- chalcopyrite-type copper iron selenide: r2SCAN meta-GGA average volume per atom 21.1 A^3/atom; vs experiment: CuFeSe2 (P-42c): volume = 21.12 Å³/atom (diffraction)
- MoOCl₄ (molybdenum oxytetrachloride) (P1̄): r²SCAN+D4 average volume per atom 24.1 A^3/atom
- MoTi (Pm3̄m): r2SCAN meta-GGA average volume per atom 15.7 A^3/atom
- Al₅NiLi (P4/mmm): DFT (PBEsol) average volume per atom 15.3 A^3/atom
- KBaCePaO6 (F-43m): r²SCAN+rVV10 average volume per atom 17.0 A^3/atom
- PtCuAl3 (P3m1): r2SCAN meta-GGA average volume per atom 15.4 A^3/atom
- Co₂NpU (P2₁3): r2SCAN meta-GGA average volume per atom 15.3 A^3/atom
- hcp magnesium (P6₃/mmc), -1.5% (0001) biaxial strain: DFT (PBE) average volume per atom 22.8 A^3/atom; vs experiment: unstrained Mg (P63/mmc): volume = 23.24 Å³/atom (diffraction)
- CdZn (R-3m): DFT (PBEsol) average volume per atom 17.9 A^3/atom
- Be₂Ir₂Y (I4/mmm): r2SCAN meta-GGA average volume per atom 14.9 A^3/atom
- SnNi₂Mn₂As (I4̄2d): r2SCAN meta-GGA average volume per atom 15.8 A^3/atom
- AgIn (P-3m1): DFT (PBE) average volume per atom 22.0 A^3/atom
- tetragonal zirconium dioxide, uniaxial strain ∥ [110]: +2%: PET-OMat-S (machine-learned potential) average volume per atom 11.7 A^3/atom; vs experiment: unstrained ZrO2 (P42/nmc): volume = 11.16 Å³/atom (diffraction)
- CrPbKF₆ (F4̄3m): r²SCAN+U average volume per atom 13.9 A^3/atom
- K3Tl3Cr2Se6 (P-62m): DFT (PBE) average volume per atom 33.2 A^3/atom
- As₂S₃ (arsenic(III) sulfide) (C2): r²SCAN+rVV10 average volume per atom 24.1 A^3/atom; vs experiment: As2S3 (P21/c): volume = 23.14 Å³/atom (diffraction)
- ScCeGe (I4/mmm): r2SCAN meta-GGA average volume per atom 25.2 A^3/atom
- ferroelectric SnPS₃: r2SCAN meta-GGA average volume per atom 24.7 A^3/atom; vs experiment: volume = 22.86 Å³/atom (diffraction)
- CrCaF₅ (C2/c): DFT (PBE) average volume per atom 14.6 A^3/atom; vs experiment: volume = 14.11 Å³/atom (diffraction)
- ZnMg₂N₂ (R3̄m): HSE06 hybrid DFT average volume per atom 13.8 A^3/atom
- AlScCO (R3̄m): r²SCAN+D4 average volume per atom 11.5 A^3/atom; vs experiment: volume = 11.55 Å³/atom (293 K, diffraction)
- CoMnSe₂O₆ (P2₁/c): r²SCAN+U average volume per atom 11.9 A^3/atom
- AlBAs₂ (R3m), under an applied pressure of 15 GPa: PBE+D3(BJ) average volume per atom 15.9 A^3/atom
- TiAg (P-3m1): EAM (force field) average volume per atom 17.7 A^3/atom; vs experiment: TiAg (P4/mmm): volume = 17.17 Å³/atom (diffraction)